{"compound": "Tl₂SnAs₂S₆", "space_group": "P3̄, trigonal", "method": "DFT (r2SCAN)", "conduction-band density of states effective mass [m₀]": 0.40, "lightest principal electron mass [m₀]": 0.38, "heaviest principal electron mass [m₀]": 0.48, "vertical energy gap from the conduction band edge to the next band up [eV]": 1.34, "hole density-of-states effective mass [m₀]": 5.41, "lowest hole effective mass in any crystal direction [m₀]": 1.18}
{"compound": "LiLu₂O₂N", "space_group": "P3̄m1, trigonal", "method": "DFT (r2SCAN)", "ε∞": 4.96, "frequency of the lowest-lying optic mode at the zone centre [1/cm]": 80, "top of the phonon spectrum at Γ with the LO–TO correction applied [1/cm]": 626}
{"compound": "Ni2(PO4)F", "space_group": "I41/amd", "method": "r²SCAN+U", "magnetic moment [μB per atom]": 0.00}
{"compound": "ZrHgAs₂", "space_group": "P4̄m2, tetragonal", "method": "DFT (r2SCAN)", "enthalpy of formation [eV per atom]": -0.31}
{"compound": "(C2H3N)2(Br2)", "space_group": "C2/m", "method": "r²SCAN+rVV10", "crystal density [g/cm³]": 2.15, "formation energy ΔEcp relative to the most competing phases [meV/atom]": 385, "cohesive energy [eV per atom]": 4.11}
{"compound": "TlRbPb2I6", "space_group": "P4/mmm", "method": "DFT (r2SCAN)", "mh* (harmonic average over directions) [m₀]": 0.167}
{"compound": "ZrTiAs2", "space_group": "P63mc", "method": "DFT (r2SCAN)", "magnetic moment [μB per atom]": 0.00}
{"compound": "CsLiBrCl", "space_group": "P4/nmm", "method": "PBEsol, Reuss's bound at 300 K", "PBEsol Reuss bulk modulus KR at 300 K [GPa]": 14.2}
{"compound": "BaSrZr2O6", "space_group": "Amm2", "method": "DFT (PBE)", "lowest Γ-point phonon frequency excluding acoustic modes (imaginary reported as negative) [1/cm]": 13.35}
{"compound": "magnesium monosulfide", "space_group": "P6₃mc, hexagonal", "method": "DFT (PBEsol)", "theoretical band gap [eV]": 3.33}
{"compound": "AuAl₈", "space_group": "Cmmm, orthorhombic", "method": "DFT (r2SCAN)", "crystal density [g/cm³]": 4.52, "formation energy ΔEcp relative to the most competing phases [meV/atom]": 71, "cohesive energy [eV per atom]": 3.66, "DOS at the Fermi level [per eV per atom]": 0.32}
{"compound": "Rb₂WBr₆", "space_group": "I4/mmm, tetragonal", "method": "DFT (r2SCAN)", "average volume per atom [Å³ per atom]": 33.2, "measured": "Rb2WBr6 (Fm-3m): volume = 32.06 Å³/atom (diffraction)"}
{"compound": "U₃Os₃Sb₄", "space_group": "I4̄2d, tetragonal", "method": "DFT (r2SCAN)", "max. atomic moment [Bohr magnetons]": 2.06, "spontaneous magnetization [T]": 0.13, "magnitude of the spin polarization at the Fermi level [%]": 2, "energy of the lowest non-ferromagnetic order relative to the ferromagnetic state [meV per magnetic atom]": -51.1}
{"compound": "GeAsH", "space_group": "P3m1", "method": "HSE06+D3", "theoretical smallest direct gap [eV]": 2.36, "crystal density [g/cm³]": 4.33}
{"compound": "KSrCl₃", "space_group": "R3c, rhombohedral", "method": "G0W0 from r²SCAN", "G0W0-corrected r2SCAN minimum direct band gap [eV]": 8.55, "G₀W₀/r²SCAN gap difference Eg(direct) − Eg(fundamental) [eV]": 0.00}
{"compound": "ZrPtGa", "space_group": "Pnma, orthorhombic", "method": "DFT (PBE)", "bulk modulus [GPa]": 153}
{"compound": "potassium borofluoride", "space_group": "P3₁21, trigonal", "method": "DFT (r2SCAN)", "magnetic moment [μB per atom]": 0.00}
{"compound": "scheelite-type hafnium(IV) silicate", "space_group": "I4₁/a, tetragonal", "method": "DFT (r2SCAN)", "enthalpy of formation [eV per atom]": -3.38, "measured": "HfSiO4 (I41/amd): formation enthalpy = -2050 kJ/mol (powder, 298 K, drop solution calorimetry)"}
{"compound": "Na₂GeAs₂", "space_group": "Ibam, orthorhombic", "method": "hybrid DFT (HSE06)", "theoretical band gap [eV]": 1.03}
{"compound": "K2Co2O5", "space_group": "Aea2", "method": "r²SCAN+U", "max. atomic moment [Bohr magnetons]": 2.81, "spontaneous magnetization [T]": 0.00, "energy of the lowest non-ferromagnetic order relative to the ferromagnetic state [meV per magnetic atom]": -403}
{"compound": "CsLu2F7", "space_group": "Cmmm", "system": "gap: own, wavelength: 165, thickness: 500", "method": "r²SCAN with independent particles and r²SCAN's gap, at long wavelengths", "static refractive index in the independent-particle approximation": 1.54, "Δn(ω→0) in the IPA": 0.006}
{"compound": "MoFeP₂", "space_group": "P6₃/mmc, hexagonal", "system": "spin-restricted", "method": "DFT (r2SCAN)", "crystal density [g/cm³]": 6.80, "cohesive energy [eV per atom]": 4.74, "DOS at the Fermi level [per eV per atom]": 0.59}
{"compound": "SnS2", "space_group": "R-3m", "method": "r²SCAN+rVV10", "crystal density [g/cm³]": 4.34, "formation energy ΔEcp relative to the most competing phases [meV/atom]": -84, "cohesive energy [eV per atom]": 3.73, "measured": "SnS2 (P-3m1): cohesive energy = 3.49 eV per atom (heats of formation); SnS2 (hexagonal, P-3m1): density = 4.5 g/cm³"}
{"compound": "B₂AlPSb₂", "space_group": "I4̄m2, tetragonal", "method": "DFT (PBEsol)", "remark": "without LO-TO splitting", "highest-frequency Γ mode without LO–TO splitting [1/cm]": 597}
{"compound": "L21 ScNi₂Sn", "method": "DFT (PBEsol)", "enthalpy of formation [eV per atom]": -0.59}
{"compound": "RhInSn", "space_group": "F-43m", "method": "DFT (r2SCAN)", "crystal density [g/cm³]": 8.86, "cohesive energy [eV per atom]": 4.11, "DOS at the Fermi level [per eV per atom]": 0.47}
{"compound": "Cs₂LiBiBr₆", "space_group": "P3̄m1, trigonal", "system": "temperature: 300, bands: hse06, carriers: holes, doping: 19", "method": "AMSET (r²SCAN's bands fitted to HSE06's, with spin-orbit coupling)", "μp at 300 K from AMSET [cm2/V·s]": 1, "hole drift mobility along the second-best axis at T = 300 K from AMSET [cm2/V·s]": 1, "polar optical phonon (POP) fraction of intrinsic hole scattering at 300 K [%]": 99, "polar optical phonon scattering rate of holes in the pure crystal at 300 K [per ps]": 792.1, "hole drift mobility μ computed using AMSET at a carrier density of 10¹⁹ cm⁻³ and 300 K [cm2/V·s]": 2, "AMSET electrical conductivity at 300 K for a hole concentration of 10¹⁹ cm⁻³ [S/cm]": 4}
{"compound": "CuScCl4", "space_group": "Cmcm", "method": "DFT (r2SCAN)", "magnetic moment [μB per atom]": 0.00}
{"compound": "SnSSe", "space_group": "P3m1, trigonal", "system": "nanosheet, 3 layers thick", "method": "PBE0@PBE", "theoretical Eg^dir [eV]": 2.446}
{"compound": "γ-tellurium(IV) oxide", "method": "DFT (r2SCAN)", "crystal density [g/cm³]": 5.57, "formation energy ΔEcp relative to the most competing phases [meV/atom]": -64, "cohesive energy [eV per atom]": 3.71, "measured": "TeO2 (P41212): cohesive energy = 241.8 kcal/mol; TeO2 (tetragonal, P41212): density = 5.99 g/cm³ (298 K, X-ray density)"}
{"compound": "W₃NiP₂", "space_group": "P2₁/m, monoclinic", "method": "DFT (r2SCAN)", "crystal density [g/cm³]": 13.91, "formation energy ΔEcp relative to the most competing phases [meV/atom]": 219, "cohesive energy [eV per atom]": 6.01, "DOS at the Fermi level [per eV per atom]": 0.58}
{"compound": "Mn₃TiO₆", "space_group": "R3, rhombohedral", "method": "r²SCAN+rVV10", "max. atomic moment [Bohr magnetons]": 3.97, "spontaneous magnetization [T]": 0.00, "energy of the lowest non-ferromagnetic order relative to the ferromagnetic state [meV per magnetic atom]": -66.8}